r2SCAN+rVV10, from the Fermi surface predicts that NaBa₂O (Cmme) has a mean plasma frequency of 2.38 eV. r2SCAN+rVV10 predicts that Na2Ba4O (C222) has a formation energy of -0.80 eV/atom. PBEsol+DMFT at 600 K, paramagnetic predicts that O3-type sodium chromite (double counting: following, kelvin: 600) has a paramagnet's gap by DMFT of 2.8 eV, a paramagnet's largest lasting local moment along one axis by DMFT of 2.9 μB and a largest instantaneous local moment along one axis by DMFT of 3.06 μB. r2SCANh predicts that LuSBr (R-3m) has a net magnetic moment of 0.00 μB/atom. HSE gives chalcopyrite silver gallium selenide (I4̄2d) a calculated least direct gap of 1.40 eV. In the lab, it shows a band gap of 1.83 eV. PET-OMAD-S+D3(BJ) (machine-learned potential) gives ZnGeN₂ (zinc germanium nitride) (R3m) a lowest optical phonon at the zone centre (negative if imaginary) of 118.1 cm⁻¹. r²SCAN predicts that Tl₂Mg(CO₃)₂ (R3̄m) has a density of 5.90 g/cm³, an energy above competing phases of 8 meV/atom and a cohesive energy of 5.13 eV/atom. r²SCAN gives alpha-titanium (-1.5% biaxial strain in the (0001) plane) a resistivity from phonons at 300 K (in the basal plane) of 43.66 μΩ cm, a resistivity from phonons at 300 K (along c) of 40.62 μΩ cm, an electron-phonon coupling constant λ of 0.501 and an electrons' mean free path at 300 K of 3.195 nm. When unstrained Ti (P63/mmc) is measured, the electron–phonon coupling constant is 0.38 (by McMillan's formula, from Tc and Debye temperature, mu* = 0.13). When unstrained Ti (hexagonal, P63/mmc) is measured, the resistivity is 48 μΩ cm (single crystal, along c, 298 K). When unstrained Ti (α, hexagonal close-packed, P63/mmc) is measured, the resistivity is 45.35 μΩ cm (single crystal, in the basal plane, 298 K). PET-OMAD-S (machine-learned potential) gives hexagonal diamond Si (P63/mmc) (+2% biaxial strain in the (0001) plane) a volume of 20.7 Å³/atom. When unstrained Si (Fd-3m) is measured, the volume is 20.02 Å³/atom (diffraction). r²SCAN predicts that Co₈PdPt (P4/m) has a largest atomic moment of 2.04 μB, a magnetisation of 1.57 T, a size of the spin polarisation at Fermi level of 71 % and a lead of parallel spins over the best other order of 101.1 meV per magnetic atom. GGA-PBE predicts that 10H-zinc sulfide has a density of 4.01 g/cm³, an energy above competing phases of -543 meV/atom and a cohesive energy of 2.91 eV/atom. Measurements on ZnS (phase not stated) find a density of 4.079 g/cm³ (300 K) and a cohesive energy of 3.18 eV per atom. r²SCAN predicts that RbB₂O₃F (P3̄) has a bulk modulus of 51 GPa. GGA-PBEsol predicts that elpasolite cesium silver indium chloride has a Poisson's ratio (Hill average) of 0.334, a longitudinal speed of sound in a polycrystal of 3.415 km/s, a transverse speed of sound in a polycrystal of 1.704 km/s and an elastic Debye temperature of 187.4 K. r²SCAN predicts that BaGaSi (P6̄m2) has a density of 4.87 g/cm³, an energy above competing phases of -6 meV/atom, a cohesive energy of 3.74 eV/atom and a states at Fermi level of 0.40 per eV per atom. r²SCAN gives Pt₃Ga (I4/mcm) a formation energy of -0.48 eV/atom. In the lab, Pt3Ga (Pm-3m) shows a formation enthalpy of -0.428 eV/atom (powder, direct synthesis calorimetry at 1373 K). GGA-PBEsol gives RuO2 (P42/mnm) (+1% uniaxial strain along [001]) a resistivity from phonons at 300 K (in the basal plane) of 35.70 μΩ cm, a resistivity from phonons at 300 K (along c) of 38.18 μΩ cm, an electron-phonon coupling constant λ of 0.755 and an electrons' mean free path at 300 K of 4.551 nm. As measured, unstrained RuO2 (P42/mnm) has a resistivity of 35.2 μΩ cm (295 K) and a resistivity of 36 μΩ cm (along c, 295 K, AC four-probe). r²SCAN gives Li₃Ge (R3̄m) a density of 2.57 g/cm³, an energy above competing phases of 73 meV/atom, a cohesive energy of 2.46 eV/atom and a states at Fermi level of 0.26 per eV per atom. GGA-PBEsol gives LuGa₂AlO₆ (R3) a hole mass (harmonic mean over directions) of 1.957 m_e. GGA-PBEsol gives Ba₂TiMnO₆ (Fm3̄m) (remark: not the ground state) a shear modulus (Hill average) of 116.3 GPa, a Young's modulus (Hill average) of 287.3 GPa, an elastic constant C11 of 312.0 GPa, an elastic constant C12 of 114.6 GPa, an elastic constant C44 of 129.8 GPa and a largest spin moment on one atom of 2.586 μB. Boltzmann equation in PET-MAD, on a structure that the potential relaxed and DFT didn't predicts that OsS2 (Pnnm) (temperature: 300, grain: 50) has a share of the lattice thermal conductivity that is tunnelling between modes at 300 K by the Boltzmann equation in a learned potential of 0.0 %, a share of the heat-carrying phonons' scattering that is by four-phonon collisions at 300 K by the Boltzmann equation in a learned potential of 7 %, a free path beyond which half of the heat is carried at 300 K by the Boltzmann equation in a learned potential of 106.5 nm and a mean lattice thermal conductivity in grains of 50 nm at 300 K by the Boltzmann equation in a learned potential of 10.98 W/(m K). DFT-LDA predicts that MoTaCN (P4/mmm) has a density of states within about 0.2 eV of the Fermi level of 0.595 states/eV per atom and a mean Fermi velocity of 5.686 10⁵ m/s. HSE06, of the electrons alone, at long wavelengths predicts that InF₃ (indium fluoride) (R3̄c) has a birefringence of 0.005 and a refractive index of 1.430. Experiment gives it a refractive index of 1.453 (at 589 nm). HSE predicts that TlHg₂SbTe₄ (R3̄m) has a calculated least direct gap of 1.10 eV. r2SCAN+rVV10 gives wurtzite GaN (P63mc) a volume of 11.4 Å³/atom. In the lab, GaN (P63mc) shows a volume of 11.52 Å³/atom (diffraction).